When ZnCdSe2 [R3m] (1 + 1 superlattice) is calculated with Stillinger-Weber (force field), the bulk modulus B_0 is 60 GPa. When Sr2Zn4InAl3 [P-4m2, #115] is calculated with r2SCAN, the bulk modulus B_0 is 57 GPa. When Rb2PdSe2 [Immm, #71] is calculated with r²SCAN+rVV10, the bulk modulus B_0 is 33 GPa. We ran r²SCAN+rVV10 on NbW7Se16 [P-6m2, #187] and found that its bulk modulus B_0 is 53 GPa. We ran r2SCAN on chi-phase Sc5Re24 and found that its bulk modulus B_0 is 301 GPa. When CeThO4 [Pmmn] is calculated with r2SCAN, the bulk modulus B_0 is 194 GPa. When Dy8CoGa3 [P63mc, #186] is calculated with r2SCAN, the bulk modulus B_0 is 58 GPa. We ran PET-OMat-S (machine-learned potential) on PrNi2SiGe [Cmcm] (remark: not the ground state) and found that its bulk modulus B_0 is 117 GPa. When Cu2InSe2S [Cmc21] is calculated with r2SCAN, the bulk modulus B_0 is 69 GPa. We ran PBEsol on lanthanum fluorosulfide [P-6m2, #187] and found that its bulk modulus B_0 is 96 GPa. We ran rigid-ion Morse (force field) on zirconium germanate [P21/c, #14] and found that its bulk modulus B_0 is 265 GPa. As measured, ZrGeO4 (I41/a) has a bulk modulus of 238 GPa (high-pressure angle-dispersive powder X-ray diffraction). We ran r2SCAN on Y5NiPb3 [P63/mcm, #193] and found that its bulk modulus B_0 is 63 GPa.